Cl6Cs2RbY in Fm-3m, cubic | r2SCAN+rVV10 (remark: without LO-TO splitting) | highest optical phonon frequency at Γ 296 1/cm
Ta2CoRu in Fm-3m | r2SCAN | E_form -0.23 eV per atom
GaSSeTl in P-6m2, hexagonal | PBE+D3(BJ) (remark: without LO-TO splitting) | highest optical phonon frequency at Γ 305 1/cm
GaN with Mg impurities at 10^15 cm⁻³, grown at 1100 °C under conditions corresponding to 1 on a scale from anion-poor (0) to anion-rich (1) | HSE (33% exact exchange) | acceptor level EA 0.461 eV
RuTeSe in Pmn21 | HSE06 | calculated direct gap Eg^dir 1.62 eV
GaAl3P4 in P63mc | r2SCANh | V/N 20.4 Å³ per atom
Al5Ni2Sc in Immm, orthorhombic | PBE | V/N 15.8 Å³ per atom
CoSbSe in Pmn21 | r2SCAN+rVV10, for the best-conducting or the mean polarisation | photon energy at which the interband ε2 reaches 1 for the best-conducting or the mean polarization 0.68 eV
Br3Sr2 in P63mc, hexagonal | r2SCAN | V/N 33.4 Å³ per atom
Ge2Ni2Y in I4/mmm, tetragonal | PBEsol | room-temperature resistivity 22.1 μΩ-cm
YSiF7 in P21 | HSE06 | calculated energy band gap 10.18 eV
Ni4PdPt in Amm2, orthorhombic | r2SCAN | E_form -0.04 eV per atom
Be2(BO3)F in R32 | r2SCAN | calculated density 2.24 g/cc | energy above the lowest-energy combination of other phases -73 meV per atom | cohesion energy 6.32 eV per atom
hafnium trisulfide in P21/m, monoclinic, isolated sheet, 2L | PBE+D3(BJ) | surface ionization energy 5.87 eV
BeK4P2 in R-3m, rhombohedral | r2SCAN+rVV10 | calculated density 1.71 g/cc | energy above the lowest-energy combination of other phases -55 meV per atom | cohesion energy 2.61 eV per atom
Cs2PdTe2 in Immm, orthorhombic | PBEsol | calculated density 5.62 g/cc
CGaMo2 MAX phase in P63/mmc, hexagonal | r2SCAN, from the Fermi surface | mean plasma frequency 5.26 eV
titanium trialuminide in P4/mmm, tetragonal | LAK (remark: doubtful) | Fermi-surface average of vF 4.195 10⁵ m/s
cadmium telluride, (001) biaxial strain, ε = +1% | PET-OMat-S (machine-learned potential) | V/N 36.6 Å³ per atom; vs measured: unstrained CdTe (F-43m): volume = 34.01 Å³/atom (diffraction)
ordered Zr0.5Hf0.5C in P4/mmm, tetragonal | SCAN (remark: doubtful: it includes the strain energy of another functional's geometry) | E_form -1.07 eV per atom
mercuric iodate in P21, monoclinic | r2SCAN+rVV10 | calculated density 6.46 g/cc | energy above the lowest-energy combination of other phases 41 meV per atom | cohesion energy 2.66 eV per atom
GdHg3 in Pm-3m | r2SCAN | highest magnetic moment on any atom 7.40 μB | μ_0M_s 0.00 T | magnitude of the spin polarisation of the Fermi-level density of states 0.0 % | FM stabilisation energy against the most favourable competing order -28.3 meV per magnetic atom
ordered Rb0.5K0.5GeCl3 in P21/m, monoclinic | r2SCAN+rVV10 | calculated density 2.80 g/cc | energy above the lowest-energy combination of other phases 1 meV per atom | cohesion energy 3.33 eV per atom
SiGe in P-3m1, +3% biaxial strain in the (0001) plane | r2SCAN | V/N 22.5 Å³ per atom